DFT results

compound	space group	system	functional	remark	result	expt.
CdZn3Te4 (cadmium zinc telluride)	P-43m	-	r2SCAN+rVV10 and r2SCAN	-	largest shear thickness coupling k2 0.0 %; largest clamped film e31f 0.01 C/m²; largest harvesting figure 0 GPa	-
Fe2SnSb2	C2/c	-	r2SCAN meta-GGA	-	Curie Weiss temperature 329 K	-
Ba2Pd5Ge3 (barium palladium germanide)	Ibam	-	r2SCAN meta-GGA	-	nearest neighbours (Pd–Ge) 2.49 Å; nearest neighbours (Ba–Pd) 3.30 Å	-
RaPbZrTiO6	P4mm	-	r2SCAN meta-GGA	-	hole mass (in the ab plane) 1.2 m_e	-
Si5CGe4	I-4m2	-	GFN1-xTB (tight binding)	-	volume 20 Å³/atom	-
NbCoB	Pmmn	-	r2SCAN meta-GGA	-	net magnetic moment 0.0 μB/atom	-
LaAu4Ga4	P42/nmc	-	r2SCAN meta-GGA	-	volume 20 Å³/atom	-
Cu4MnSi2S7	C2	-	r2SCAN meta-GGA	-	hole mass (at 17° from the normal to the ab plane) 0.66 m_e; hole mass (along b) 1.9 m_e; hole mass (at 17° from a) 9.4 m_e	-
Ti3MoAl2 intermetallic	Cmmm	-1.5% (100) biaxial strain	PET-MAD-S 1.6 (machine-learned potential)	-	volume 16 Å³/atom	-
Nb2Ru3In2 intermetallic	R-3m	-	r2SCAN meta-GGA	-	resistivity times mean free path along worst axis 20.5 ×10⁻¹⁶ Ω m²	-
Cd7STe6	R3m	+0.5% (0001) biaxial strain	HSE06 hybrid DFT	-	calculated smallest direct gap 1.225 eV; energy relative to the unstrained cell 0.266 meV/atom; mean in-plane stress, positive in tension 0.372 GPa	-
NaAg2TeCl8	P2/m	-	r2SCAN meta-GGA	-	Curie temperature 33 K; mean field temperature 280 K; magnon bandwidth 1210 meV	-
Bi(0001)/WSi2(101) stack	-	-	r2SCAN+rVV10	-	work of separation 0.90 J/m²; work of adhesion (at most twice the metal's surface energy) 0.62 J/m²; contact angle 0 degrees; spacing 1.94 Å	-
YRhZn11 intermetallic	C2/m	-	r2SCAN meta-GGA	-	permittivity at 633 nm (ε1) -9.3; permittivity at 633 nm (ε2) 18	-
Y2InS	R3m	-	r2SCAN+rVV10	-	colour CIELAB (L*) 76; colour CIELAB (a*) 0.00; colour CIELAB (b*) 2; colour CIELAB (C*) 2	-
Al6N5Sb	R3	-	DFT (PBEsol)	-	hole mass (harmonic mean over directions) 0.916 m_e; shear modulus (Hill average) 72.41 GPa; Young's modulus (Hill average) 186.0 GPa; elastic constant C11 245.3 GPa; elastic constant C12 97.62 GPa	-
CaInBr3 (calcium indium bromide)	Cmcm	-	a hybrid's calculation of manganese's light (HSE06 ΔSCF on r2SCAN+U's structure, scaled to measurement)	-	energy of Mn²⁺'s emission 2.023 eV	-
Rb4RhO5 (rubidium rhodium oxide)	I4	-	r2SCAN shifted to the HSE06 gap	-	refractive index at long wavelengths 2.07; electronic permittivity 4.27; refractive index at 589 nm 2.51; birefringence at long wavelengths 0.310; birefringence at 589 nm 0.691; onset of direct absorption at 1 per μm 2.12 eV	-
Li2GaBS4	I-4	-	r2SCAN meta-GGA	-	mean Bader charge (Li) 0.89 e; mean Bader charge (Ga) 1.30 e; mean Bader charge (B) 1.65 e; mean Bader charge (S) -1.18 e	-
In2O3 (indium oxide)	R-3	-	HSE06 hybrid DFT	-	lattice constant a 5.536 Å; lattice constant c 15.16 Å; density 6.875 g/cm³; mean distance to the nearest neighbour 2.115 Å; shortest distance between two atoms 2.099 Å	In2O3 (D5_3, Ia-3): density = 7.179 g/cm³
Sc4InGeN2	P-6m2	-	r2SCAN meta-GGA	-	field gradient Vzz (In) -28.3 ×10²¹ V/m²; field gradient's asymmetry (In) 0.00; quadrupole coupling size (In) 529 MHz; highest NQR line (In) 88.1 MHz; field gradient Vzz (Ge) -23.8 ×10²¹ V/m²; field gradient's asymmetry (Ge) 0.00	-
ScZr2Rh3	P4/mmm	-	r2SCAN meta-GGA	-	states at the Fermi level per eV per atom of its element (Sc 3d) 0.42; states at the Fermi level per eV per atom of its element (Zr 4d) 0.91; states at the Fermi level per eV per atom of its element (Rh 4d) 0.64	-
Mg2GaSbN4	Pmn21	300 K	r2SCAN meta-GGA	-	lattice thermal conductivity (a) 77 W/(m K); lattice thermal conductivity (b) 48 W/(m K); lattice thermal conductivity (c) 63 W/(m K)	-
Au2CdSiS4	I-42m	-	DFT-LDA	-	calculated band gap 0.3 eV	-
wurtzite GaAs	P63mc	-1.5% biaxial strain in the (11-20) plane	HSE06 hybrid DFT	-	calculated smallest direct gap 1.334 eV	unstrained GaAs (zincblende, F-43m): band gap = 1.43 eV
TaNb2Sb3 (tantalum niobium antimonide)	Imm2	at p = 1.5 GPa	r2SCAN meta-GGA	-	lattice constant a 3.713 Å; lattice constant b 3.714 Å; lattice constant c 36.52 Å; density 9.653 g/cm³; mean distance to the nearest neighbour 2.783 Å; shortest distance from Sb to its first shell of neighbours 2.777 Å	-
AgBS2	R3c	-	r2SCAN meta-GGA	-	largest longitudinal e 0.12 C/m²; largest longitudinal d 10.0 pC/N; largest shear d 12.0 pC/N; size of hydrostatic d 4.3 pC/N; largest longitudinal g 222 mV m/N; largest thickness coupling k2 1.2 %	-
AgScSbS4	Imma	-	r2SCAN meta-GGA	-	electrons per atom (filled shells, S 3p) 4.7; band centre from the Fermi level (filled shells, S 3p) -3.04 eV	-
1T-SnSe2	-	temperature: 600, bands: hse06, carriers: electrons, doping: 19	r2SCAN's bands fitted to HSE06's (with spin-orbit coupling)	-	band gap of the bands used, in HSE06 with spin-orbit coupling 1.07 eV	-
Ce2Pd2Cd intermetallic	P4/mbm	-	HSE06 hybrid DFT	doubtful: it includes the strain energy of another functional's geometry	formation energy -1.1 eV/atom	-
Pd3B (palladium boride)	Pnma	-	r2SCAN meta-GGA	-	percent change of axes for 1 percent of volume (a) 0.30; percent change of axes for 1 percent of volume (b) 0.47; percent change of axes for 1 percent of volume (c) 0.23	-
Mg4CdSe5 (magnesium cadmium selenide)	R3m	-	r2SCAN meta-GGA	without LO-TO splitting	highest zone-center phonon frequency 328 cm-1	-